DFT results

Calculations on Zr₂NbCN₂ (P3̄m1) (constrained to the Zr₂VCN₂ lattice) with GGA-PBEsol yield a c-axis resistivity scaling figure of merit (ρ_0λ) of 11.09 10⁻¹⁶ Ω m².
With GGA-PBE, we obtain for ErMgNi₄ (F4̄3m) a ρ_calc of 8.34 g/cm^3, an E_hull (compound itself excluded from the hull) of -54 meV atom⁻¹ and a DOS at E_F of 0.80 per eV per atom.
With r²SCAN, we obtain for Li2MnTeSe (P42mc) a spin polarisation of the current along its most favourable direction of 0.0 %, a maximal altermagnetic spin-splitting energy of 0.00 eV, an average altermagnetic spin splitting of 0.000 eV and an energy gain of the most stable altermagnetic configuration over the lowest non-altermagnetic one of -63.1 meV per magnetic atom.
Calculations on Cs₂PbO₃ (Cmcm) with r²SCAN (remark: without LO-TO splitting) yield a highest phonon wavenumber at q = 0 (without LO–TO splitting) of 583 cm^-1.
With r²SCAN, we obtain for Rb2PaF7 (C2/c) a ρ_calc of 5.35 g/cm^3, an E_hull (compound itself excluded from the hull) of -42 meV atom⁻¹ and a crystal binding energy relative to isolated atoms of 5.17 eV/atom.
Calculations on BaPtC₃ (P6/mmm) with r²SCAN yield a r2SCAN square-wire resistivity ρ (w = 8 nm, T = 300 K) of 15.8 uOhm cm.
With r2SCAN+rVV10, we obtain for Tl₃SeBr (Cmcm) a ρ_calc of 7.64 g/cm^3, an E_hull (compound itself excluded from the hull) of 104 meV atom⁻¹ and a crystal binding energy relative to isolated atoms of 2.79 eV/atom.
With r²SCAN, we obtain for Li₂Ti₂CO₂ (P3̄m1) a formation enthalpy of -1.81 eV/atom.
Calculations on RhIrAl2 (P4/mmm) (on the lattice of RhNiAl2) with r²SCAN yield a phonon resistivity ρ_ph perpendicular to c at T = 300 K of 4.776 uOhm cm, a phonon-limited resistivity along the c axis at 300 K of 5.009 uOhm cm, a λ_e-ph of 0.179 and an electron mean free path λ (300 K) of 68.33 nm.
Calculations on orthorhombic LaTiO₃ with r²SCAN yield a ρ_calc of 6.27 g/cm^3, an E_hull (compound itself excluded from the hull) of -18 meV atom⁻¹, a crystal binding energy relative to isolated atoms of 6.95 eV/atom and a DOS at E_F of 0.10 per eV per atom.
Calculations on Hf₂ON₂ (Ibca) with r²SCAN yield a formation enthalpy of -2.46 eV/atom.
With rev-vdW-DF2, we obtain for AuIBr₂Cl₂ (P1̄) a cell volume per atom of 30.1 Å^3/atom.
With PBE+D2, we obtain for c-BAs ((111) biaxial strain, ε = +2.4%) a computed minimum direct band gap of 2.989 eV. As measured, unstrained BAs (zinc blende, F-43m) has a smallest direct gap of 4.12 eV (300 K, spectroscopic ellipsometry).
With r²SCAN, we obtain for SrAg₂ZrF₈ (I4/mmm) a cell volume per atom of 14.4 Å^3/atom.
Calculations on Pt₄Si (P4/nmm) with r²SCAN yield a magnetic moment per atom of 0.00 μ_B/atom.
With GW (G0W0 from PBE), we obtain for antifluorite Li2Se (Fm-3m) a computed band gap of 4.40 eV.